Calculated properties

As measured, CuGaS2 (I-42d) has a band gap of 2.5 eV (10 K, free-exciton photoluminescence).
Task: estimate the r2SCAN with spin-orbit coupling result for chalcopyrite copper thiogallate (on the r2SCAN structure).
Answer: calculated band gap 1.24 eV

Q: What does HSE06 give for C3S (P4/nmm)?
A: The calculated band gap is 5.39 eV.

Q: What does optB86b-vdW give for NiHfSc (Pnma)?
A: The calculated band gap is 0.00 eV.

Q: What does HSE06 give for CaCuTiP3O12 (R3c)?
A: The calculated band gap is 2.21 eV.

Task: estimate the r2SCAN result for In6LaCa5 (Cmmm).
Answer: calculated band gap 0.00 eV

Q: What does HSE06 give for TaGe (Cmcm)?
A: The calculated band gap is 0.00 eV.

Q: What does HSE06 give for ZnK3H5 (I4/mcm)?
A: The calculated band gap is 4.81 eV.

Task: estimate the rVV10 result for C2H6N4Se2 (P21/c) (at 1.5 GPa).
Answer: calculated band gap 1.03 eV